Computed values

In$_{4}$SiP in P$\bar{3}$m1, no. 164 by PBEsol => magnetic moment 0.00 μB/atom
NaLiCa2F6 in Cmc21 by HSE06 => theoretical band gap 8.71 eV
zircon-type VLuO$_{4}$ by PBEsol => bulk modulus 147 GPa [experiment: bulk modulus = 147 GPa (powder, high-pressure X-ray diffraction in methanol-ethanol)]
Na3MgNbO5 in C2/m, monoclinic by r2SCAN => density 3.92 g/cm³, energy above competing phases 35 meV/atom, cohesive energy 5.07 eV/atom
InTl$_{3}$Cl$_{6}$ in P$\bar{1}$, no. 2 by HSEsol => theoretical least direct gap 4.17 eV, density 5.39 g/cm³, energy above competing phases 34 meV/atom
SnKP in P6$_{3}$mc, no. 186 by PBEsol => density 3.623 g/cm³, mean distance to the nearest neighbour 2.810 Å, lattice constant a 3.970 Å, lattice constant c 12.68 Å, mean distance from the P site to its 3 nearest neighbours 2.623 Å
zinc-blende ZnS, at p = 7.5 GPa by rSCAN => volume 18.0 Å³/atom [experiment: ZnS (F-43m) at ambient pressure: volume = 19.84 Å³/atom (diffraction)]
Rh$_{2}$Ba$_{2}$I in P6$_{3}$/mmc, no. 194 by r2SCAN => mean absorption of a small sphere in water from 700 to 1350 nm 3.9 μm² per μm³, mean absorption of a small sphere in water from 400 to 700 nm 16.6 μm² per μm³
LiAsTe$_{2}$ in Fd$\bar{3}$m, no. 227 by r2SCAN => magnetic moment 0.00 μB/atom
MgLiSbO$_{4}$ in C2/m, no. 12 by r2SCAN => density 4.66 g/cm³, cohesive energy 4.55 eV/atom
calcite-type LuBO$_{3}$ by PET-OMat-S (machine-learned potential) => elastic constant C44 67.15 GPa, Poisson's ratio (Hill average) 0.303, longitudinal speed of sound in a polycrystal 5.915 km/s, transverse speed of sound in a polycrystal 3.146 km/s, elastic Debye temperature 466.0 K
RhMnAs in Pnma, no. 62, double counting: fixed, kelvin: 600 by PBEsol+DMFT at 600 K with a fixed double counting => magnetic ions' share of the states at the poorer edge of the gap by DMFT, taken as 0 if there is no gap or a wide band sets it 0.0 %, mean lasting moment of the Mn atoms by DMFT 3.6 μB